Computed values

K2Te (space group Fm-3m, No. 225) | BLYP | lattice parameter a: 8.356 Å; vs measured: a = 8.152 Å (antifluorite)
half-Heusler TiPtGe (space group F-43m) | r²SCAN | lattice parameter a: 5.947 Å | crystallographic density D_x: 9.965 g/cm3 | average nearest-neighbor distance: 2.575 Å | smallest first-neighbour distance of germanium: 2.575 Å | maximum distance from Ge to its first-shell neighbors: 2.575 Å; vs measured: a = 5.935 Å (powder, diffraction)
Ba6O5F (space group C2/m), P substituting for O (site 2 of 3), 1 in 15 | r²SCAN | lattice parameter a: 6.898 Å | lattice constant b: 11.90 Å | cell parameter along the c axis: 6.866 Å | doped-site bond distance d_avg, averaged over the 6 nearest neighbours: 2.978 Å | per-atom volume change ΔV/V_0: 4.245 %
UNi4Zn (space group F-43m, No. 216) | r²SCAN | lattice parameter a: 6.791 Å | crystallographic density D_x: 11.41 g/cm3 | average nearest-neighbor distance: 2.522 Å | smallest first-neighbour distance of nickel: 2.375 Å | maximum distance from Ni to its first-shell neighbors: 2.427 Å; vs measured: a = 6.813 Å (powder, X-ray diffraction)
Sr2LuFeO6 (space group Fm-3m, No. 225) | r²SCAN (remark: not the ground state) | lattice parameter a: 7.976 Å | crystallographic density D_x: 6.572 g/cm3 | average nearest-neighbor distance: 2.074 Å | smallest first-neighbour distance of lutetium: 2.138 Å | maximum distance from Lu to its first-shell neighbors: 2.138 Å
VNbCN (space group C2/m, No. 12), under 3 GPa | r²SCAN | lattice parameter a: 10.13 Å | lattice constant b: 3.040 Å | cell parameter along the c axis: 5.266 Å | crystallographic density D_x: 7.073 g/cm3 | average nearest-neighbor distance: 2.066 Å | smallest first-neighbour distance of niobium: 2.092 Å
CF4 (space group C2/c, No. 15), under 8 GPa | HSE06+D3 | lattice parameter a: 7.748 Å | lattice constant b: 3.786 Å | cell parameter along the c axis: 7.368 Å | crystallographic density D_x: 3.070 g/cm3 | average nearest-neighbor distance: 1.319 Å
C4H4GaI3N2 (space group P-1, No. 2), under biaxial strain of -1.2% in the (010) plane | r²SCAN+D3(BJ) | lattice parameter a: 7.105 Å | lattice constant b: 9.377 Å | cell parameter along the c axis: 9.333 Å | crystallographic density D_x: 3.292 g/cm3 | average nearest-neighbor distance: 1.495 Å | smallest first-neighbour distance of carbon: 1.082 Å; vs measured: C4H4GaI3N2 (P-1): a = 7.149, b = 9.399, c = 9.517 Å (single crystal, 123 K, single-crystal X-ray diffraction, on the paper's own axes)
AgZnAsO4 (space group I-4, No. 82) | r²SCAN | lattice parameter a: 5.047 Å | cell parameter along the c axis: 8.008 Å | crystallographic density D_x: 5.083 g/cm3 | average nearest-neighbor distance: 1.829 Å
ordered Mg0.75Zn0.25O (space group Pmm2, No. 25), under 8 GPa | r²SCAN | lattice parameter a: 3.427 Å | lattice constant b: 4.153 Å | cell parameter along the c axis: 5.910 Å | crystallographic density D_x: 3.994 g/cm3 | average nearest-neighbor distance: 1.969 Å | smallest first-neighbour distance of magnesium: 1.959 Å
ε-Ag3Sn, +1.5% strain applied along the [010] axis | r²SCAN (remark: doubtful: the k-mesh, or the interpolation on it, may be too coarse) | lattice parameter a: 4.803 Å | lattice constant b: 6.095 Å | cell parameter along the c axis: 5.166 Å; vs measured: Ag3Sn (Pmmn): a = 4.78, b = 5.968, c = 5.184 Å (diffraction, on the paper's own axes)
PbZn3S4 (space group P-43m, No. 215) | r²SCAN | lattice parameter a: 5.693 Å
monazite LaPO4 | revPBE | lattice parameter a: 6.574 Å | lattice constant b: 7.227 Å | cell parameter along the c axis: 8.399 Å | angle between the a and c axes: 125.46 deg; vs measured: a = 6.839, b = 7.075, c = 6.508 Å (monazite, P21/n setting, powder XRD, on the paper's own axes)
AuCuIn2Te4 (space group I-4, No. 82), Cd_In defect (site 1 of 2), doped with 25% cadmium | r²SCAN | lattice parameter a: 6.315 Å | cell parameter along the c axis: 12.66 Å | doped-site bond distance d_avg, averaged over the 4 nearest neighbours: 2.827 Å | per-atom volume change ΔV/V_0: -0.725 %
CaWO4 (space group C2/c), Zr substituting for Ca, 1 in 4 | r²SCAN | lattice parameter a: 7.548 Å | lattice constant b: 11.02 Å | cell parameter along the c axis: 5.267 Å | doped-site bond distance d_avg, averaged over the 8 nearest neighbours: 2.247 Å | per-atom volume change ΔV/V_0: -7.035 %
Ba2EuSb2 (space group P-3m1, No. 164) | GGA-PBEsol | lattice parameter a: 5.640 Å | cell parameter along the c axis: 7.231 Å | crystallographic density D_x: 5.587 g/cm3 | average nearest-neighbor distance: 3.396 Å